Calculated properties

Sr2PuO4 (Pbam, no. 55) / DFT-r2SCAN / volume 16.1 Å3/atom
Y0.75Sc0.25Ni4As2 (P42/mnm, no. 136), statistically disordered mixed crystal / DFT-r2SCAN / volume 13.7 Å3/atom
Fe6GaGe (P-6m2, no. 187) / DFT-r2SCAN / volume 12.2 Å3/atom
C24H12B2N4S4 (P-1, no. 2), at 1 gigapascals / r²SCAN+D4 / volume 11.4 Å3/atom; vs measured: C24H12B2N4S4 (P-1) at ambient pressure: volume 12.65 Å³/atom (173 K, diffraction)
ordered Ga0.2Al0.8N (Cc, no. 9) / DFT-r2SCAN / volume 10.6 Å3/atom
Cu2CdSnTe4 (I-42m, no. 121) / DFT-PBEsol / volume 29.5 Å3/atom
Sn4Ge4SeSTe6 (P-1), -1.2% biaxial strain in the (001) plane / DFT-r2SCAN / volume 27.6 Å3/atom
SrHfPb2O6 (P4mm, no. 99) / DFT-PBEsol / volume 14.7 Å3/atom
Ir2Ga (C2/m, no. 12) / DFT-r2SCAN / volume 14.2 Å3/atom
NaAuO2 (Cmcm, no. 63) / DFT-PBEsol / volume 14.9 Å3/atom
Cs2InSbCl6 (Fm-3m) / HSEsol / volume 34.3 Å3/atom
Cs3UF6 (C2/m, no. 12) / r²SCAN+U / volume 25.5 Å3/atom
CaFe2O4-type CaGa2O4 / PBE0 / volume 10.2 Å3/atom; vs measured: CaGa2O4 (P21/c): volume 13.29 Å³/atom (diffraction)
Cr4O(PO4)2 (P21/c) / r²SCAN+U / volume 11.6 Å3/atom
NiAs-type MgTe (P63/mmc, no. 194) / r²SCAN+rVV10 / volume 26.0 Å3/atom; vs measured: MgTe (P63mc): volume 33.00 Å³/atom (diffraction)
PbClI (C2/m, no. 12) / vdW-DF2 / volume 40.9 Å3/atom